r2SCAN meta-GGA gives Sc2MnAl3 in R-3m (remark: metallic, and in good metals electrons carry most of the heat) a Pugh's ductility index (B/G) of 1.19, a speed of longitudinal sound waves of 7.36 km s⁻¹, a shear wave velocity of 4.63 km s⁻¹, an average elastic wave velocity v$_m$ of 5.10 km s⁻¹, a Debye characteristic temperature of 582 K and a minimum lattice contribution to the thermal conductivity of 1.4 W/(m K).

r2SCAN+U gives KFeO2 in P212121 an enthalpy of formation of -1.80 eV/atom. Experiment gives KFeO2 (Pbca) a formation enthalpy of -691 kJ/mol (298 K, thermochemical tables).

r2SCAN meta-GGA predicts that orthorhombic La$_9$B$_3$C$_6$I$_5$ in Pmmn has an average volume per atom of 24.4 Å3/atom.

r2SCAN+rVV10 gives orthorhombic BaZnS$_2$ in Pnma a m$_h$* along a of 1.5 m0, an effective mass of holes in the c direction of 3.7 m0 and a hole effective mass along b of 5.9 m0.

r2SCAN+rVV10 with HSE06 band edges predicts that R32 Ni3S2(10-11) on Pnma ThS2(100) (remark: this method failed a lab check: a barrier's change between two metals on one substrate) has an electron Schottky barrier of -0.0419 eV and a hole Schottky barrier of 1.69 eV.

r2SCAN+rVV10 predicts that monoclinic RbKNa$_2$Br$_4$ in P2/m has a hull distance of 24 meV atom⁻¹, a cohesive energy per atom of 3.11 eV/atom and a D$_{calc}$ of 3.26 g/cc.

r2SCAN meta-GGA gives orthorhombic Y$_2$Rh$_4$Sn$_3$ in Cmce a total DOS at the Fermi energy calculated with SOC of 0.56 per eV per atom.

a dielectric-dependent hybrid+SOC gives Na$_{0.5}$Ag$_{0.5}$Ta$_{0.75}$Nb$_{0.25}$O$_3$/LaAlO$_3$, pseudomorphic on Na$_{0.5}$Ag$_{0.5}$Ta$_{0.75}$Nb$_{0.25}$O$_3$(001) (remark: this method failed a lab check: barrier for electrons) a conduction-band edge of LaAlO$_3$ above that of Na$_{0.5}$Ag$_{0.5}$Ta$_{0.75}$Nb$_{0.25}$O$_3$ of 1.751 eV.

GGA-PBEsol gives the (010) surface of TaV2N in C2/m (8.7 Å film) an E$_{vac}$ − E$_F$ of 4.43 eV.

r2SCAN with HSE06's shift predicts that amorphous Sb29Ge28Si6S37 (remark: a learned potential made the glass; this method failed a lab check: Tauc gap, between like materials) has a calculated E$_g$ (Tauc) of 0.653 eV.

HSE06+SOC predicts that holes in rhombohedral CoAuSe$_2$ in R$\bar{3}$m has a maximum S²σ/τ at 300 K of 2.6 ×10¹⁰ W/(m K² s), a maximum S²σ/τ at 600 K of 9.5 ×10¹⁰ W/(m K² s) and a maximum S²σ/τ at 900 K of 19 ×10¹⁰ W/(m K² s).

HSE06 hybrid DFT gives rhombohedral PtZn$_2$Cu$_4$ in R3m (constrained to the NiZn$_2$Cu$_4$ lattice) a DOS within ~0.2 eV of E$_F$ of 0.258 states/eV per atom.

r2SCAN meta-GGA predicts that tetragonal V$_5$Ga$_4$ in I4/mmm has an avg. Bader vol. (V) of 12.5 Å³ and an avg. Bader vol. (Ga) of 16.0 Å³.

r2SCAN+rVV10 gives the P6$_3$/mmc WB$_2$(0001)/P6/mmm ThIr$_5$(0001) interface a work of separation of 6.49 J m-2, a minimum interfacial distance of 2.62 Å and a work function of WB$_2$ minus that of ThIr$_5$ of -0.585 eV.

r2SCAN+SOC gives hexagonal LiBaSb in P6$_3$/mmc (remark: The undoped crystal's own electrons and holes change the coefficient by 10 μV/K or more up to 10¹⁸ per cm³ at 900 K, and the second set's often at heavier doping and lower temperature too. Those values hang on the gap, and on giving electrons and holes the same relaxation time. r2SCAN usually makes a gap too narrow. HSE06 gives these bands a gap of 1.04 eV) a Seebeck coefficient along a at zero doping and T = 600 K of -148 μV K⁻¹, a Seebeck coefficient along a at zero doping and T = 900 K of -114 μV K⁻¹, a c-axis Seebeck coefficient α$_c$ (undoped, T = 600 K) of 341 μV K⁻¹ and a c-axis Seebeck coefficient α$_c$ (undoped, T = 900 K) of 200 μV K⁻¹.

DD-RSH-CAM predicts that Li$_\text{Zn}$ in orthorhombic MgZnO$_2$ in Pmc2$_1$ (remark: further charges may be stable) has an acceptor ionization energy (0/−) of 2.46 eV and an E$_c$ − ε(0/−) of 3.28 eV.

r2SCAN meta-GGA gives monoclinic MgB$_2$C$_3$ in C2/c a D$_{calc}$ of 2.39 g/cc, a decomposition energy (negative if stable) of 34 meV atom⁻¹ and a cohesive energy per atom of 6.31 eV/atom.

r2SCAN meta-GGA gives monoclinic AuAsO$_4$ in C2/c (at a temperature of 300 K) a phonon frequency below which 50% of the heat is carried for a grain size of 100 nm of 70 cm⁻¹ and a phonon frequency below which 90% of the heat is carried for a grain size of 100 nm of 206 cm⁻¹.

r2SCAN+rVV10 gives Cs2SrCu2I6 in C2/m an average volume per atom of 42.1 Å3/atom.

r2SCAN+U predicts that orthorhombic BaCe$_2$O$_4$ in Pnma has a VBM offset between the two spin channels of 3.04 eV and an energy of the other spin channel's band edge above the conduction band minimum of 0.14 eV.

r2SCAN+U gives AgMnVO4 in Pnma a √⟨u²⟩ per Cartesian component for Ag at 0 K of 0.047 Å, a √⟨u²⟩ per Cartesian component for Mn at 0 K of 0.050 Å, a √⟨u²⟩ per Cartesian component for V at 0 K of 0.039 Å and a √⟨u²⟩ per Cartesian component for O at 0 K of 0.062 Å.

AM05 predicts that LaRuGe in P4/nmm has an average volume per atom of 21.4 Å3/atom.

r2SCAN meta-GGA predicts that orthorhombic Sc$_3$Fe in Cmcm has a Bader partial charge averaged over Fe sites of -2.74 e.

r2SCAN meta-GGA gives Sr6Cu(CN2)2N3 in P21/c an EFG V$_{zz}$ (Cu) of -12.4 ×10²¹ V/m², a η of the EFG at Cu of 0.05, a size of the Cu NMR quadrupolar coupling C$_Q$ of 66.2 MHz, a position of the highest-frequency peak in the copper NQR spectrum of 33.1 MHz, an EFG V$_{zz}$ (C) of -3.80 ×10²¹ V/m² and a η of the EFG at C of 0.05.

r2SCAN meta-GGA gives LaOsSi in P4/nmm a N_5d(E$_F$) of La in states/(eV·La atom) of 1.16, a N_4f(E$_F$) of La in states/(eV·La atom) of 0.079, a N_5d(E$_F$) of Os in states/(eV·Os atom) of 0.50 and a N_3p(E$_F$) of Si in states/(eV·Si atom) of 0.22.

r2SCAN meta-GGA predicts that Ba2Ho(BO3)2Cl in P21/m (at 300 K) has a median free path of the heat carriers of 16 nm, a κ-weighted median phonon speed of 2.2 km s⁻¹ and a median lifetime of heat-carrying phonons of 6.0 ps.

GGA-PBEsol gives the double perovskite MgLa$_2$ZrO$_6$(010) surface (8.6 Å slab) a surface ionization energy of 5.62 eV.

HSE06+SOC predicts that electrons in triclinic Ba$_2$BiO$_4$ in P1 has a 600 K Seebeck coefficient when doped to 1e+18 carriers per cubic centimeter of -517 μV K⁻¹, a 600 K Seebeck coefficient when doped to 1e+19 carriers per cubic centimeter of -407 μV K⁻¹, a 600 K Seebeck coefficient when doped to 1e+20 carriers per cubic centimeter of -215 μV K⁻¹ and a 600 K Seebeck coefficient when doped to 1e+21 carriers per cubic centimeter of -50 μV K⁻¹.

r2SCAN shifted to the HSE06 gap gives KZnSF in P63mc a photon energy at which the direct absorption coefficient reaches 1 μm⁻¹ of 3.89 eV, a calculated offset of the absorption onset above the band gap of 0.01 eV, a photon energy at which the direct absorption coefficient reaches 10 μm⁻¹ of 4.34 eV, a direct optical absorption coefficient α at λ = 589 nm of 0.00 per μm and a limiting efficiency of a 0.5-micrometre-thick solar cell based on the direct absorption spectrum of 0.1 %.

r2SCAN meta-GGA predicts that hexagonal Gd$_4$NS$_3$Cl$_3$ in P6$_3$mc has a Gd 5d orbital occupancy per atom of 1.6, a normalized first moment of the occupied Gd 5d projected density of states about the VBM of -2.97 eV, a Gd 4f orbital occupancy per atom of 7.1, a normalized first moment of the occupied Gd 4f projected density of states about the VBM of -3.85 eV, a N 2p orbital occupancy per atom of 4.0 and a normalized first moment of the occupied N 2p projected density of states about the VBM of -1.21 eV.

r2SCAN meta-GGA gives hexagonal TaV in P6$_3$/mmc an enthalpy of formation of -0.08 eV/atom.

r2SCAN with HSE06 band edges gives Y$_\text{i}$ in monoclinic YOF in P2$_1$/c (remark: further charges may be stable) an E$_{ZPL}$ (hole capture, initial charge +2) of 3.93 eV, a d$_{FC}$ (hole capture, initial charge state +2) of 1.03 eV, an average phonon energy ⟨ħω⟩ for hole trapping at a defect of charge +2 of 57 meV, a S (Huang–Rhys, lower bound) for h⁺ capture at q = +2 of 18.2, a classical barrier for nonradiative hole capture in charge state +2 of 2.04 eV and a PL band maximum ħω_max for radiative capture of a VBM hole in charge state +2 of 2.90 eV.